{"compound": "NaTl2In", "space_group": "Fm-3m", "method": "r2SCAN", "atomic volume [A^3/atom]": 27.0}
{"compound": "Na3ScI6", "space_group": "Fm-3m", "method": "PBEsol", "atomic volume [A^3/atom]": 39.8}
{"compound": "MnBr2·2H2O", "space_group": "C2/m", "method": "r²SCAN+U+rVV10", "atomic volume [A^3/atom]": 14.4}
{"compound": "Hf3Ni2Ru3B2", "space_group": "Pbam", "method": "r2SCAN", "atomic volume [A^3/atom]": 13.3}
{"compound": "Li2BeB", "space_group": "R3m", "method": "r2SCAN", "atomic volume [A^3/atom]": 10.7}
{"compound": "Rh2Ga9", "space_group": "Pc", "method": "r2SCAN", "atomic volume [A^3/atom]": 16.3, "observed": "volume = 16.40 Å³/atom (diffraction)"}
{"compound": "rock-salt BaTe", "space_group": "Fm-3m", "system": "at 1 GPa", "method": "PBE+D3(BJ)", "atomic volume [A^3/atom]": 41.0, "observed": "BaTe (Fm-3m) at ambient pressure: volume = 42.62 Å³/atom (diffraction)"}
{"compound": "Cr3Si-type Nb3Os", "method": "PET-OMat-S (machine-learned potential)", "atomic volume [A^3/atom]": 17.4, "observed": "volume = 16.79 Å³/atom (diffraction)"}
{"compound": "Hf2ZrMoO8", "space_group": "Pmm2", "method": "PBE", "atomic volume [A^3/atom]": 11.0}
{"compound": "GaBr3", "space_group": "R-3c", "method": "LDA", "atomic volume [A^3/atom]": 24.4, "observed": "GaBr3 (P21/c): volume = 32.76 Å³/atom (diffraction)"}
{"compound": "CrB-type CaSi", "space_group": "Cmcm", "method": "r2SCAN", "atomic volume [A^3/atom]": 23.7, "observed": "volume = 24.22 Å³/atom (diffraction)"}
{"compound": "zircon-type ZrSiO4", "system": "at 10 GPa", "method": "PBEsol", "atomic volume [A^3/atom]": 10.5, "observed": "ZrSiO4 (I41/amd) at ambient pressure: volume = 10.95 Å³/atom (diffraction)"}
{"compound": "CaSiP2", "space_group": "Fdd2", "method": "r²SCAN+rVV10", "atomic volume [A^3/atom]": 21.6}
{"compound": "K3AuO", "space_group": "Pm-3m", "method": "PBEsol", "atomic volume [A^3/atom]": 28.2, "observed": "volume = 28.78 Å³/atom (diffraction)"}
{"compound": "Cs2GdInO4", "space_group": "P21", "method": "r2SCAN", "atomic volume [A^3/atom]": 22.6}
{"compound": "GaAl2N3", "space_group": "P3m1", "method": "r2SCAN", "atomic volume [A^3/atom]": 10.7}
{"compound": "ZrTi2N3I3", "space_group": "Pmmn", "method": "r²SCAN+rVV10", "atomic volume [A^3/atom]": 22.0}
{"compound": "Mo3Ag", "space_group": "Pm-3m", "method": "PBEsol", "atomic volume [A^3/atom]": 15.4}
{"compound": "HfZr3O8", "space_group": "P-4m2", "system": "+1.2% uniaxial strain along [001]", "method": "PBE", "atomic volume [A^3/atom]": 11.6}
{"compound": "Mg8SnGe3", "space_group": "Pm-3m", "method": "PET-OMAD-S (machine-learned potential)", "atomic volume [A^3/atom]": 22.4}
{"compound": "BaGa2Cl4", "space_group": "P4/mmm", "method": "r²SCAN+D3", "atomic volume [A^3/atom]": 32.1}
{"compound": "Ag2CdFe2S5", "space_group": "Cc", "method": "r2SCAN", "atomic volume [A^3/atom]": 21.8}
{"compound": "Lu2MgTe4", "space_group": "Fd-3m", "method": "r²SCAN+rVV10", "atomic volume [A^3/atom]": 33.3}
{"compound": "Na2Tl", "space_group": "P-3m1", "method": "r2SCAN", "atomic volume [A^3/atom]": 28.0, "observed": "Na2Tl (C2221): volume = 30.14 Å³/atom (diffraction)"}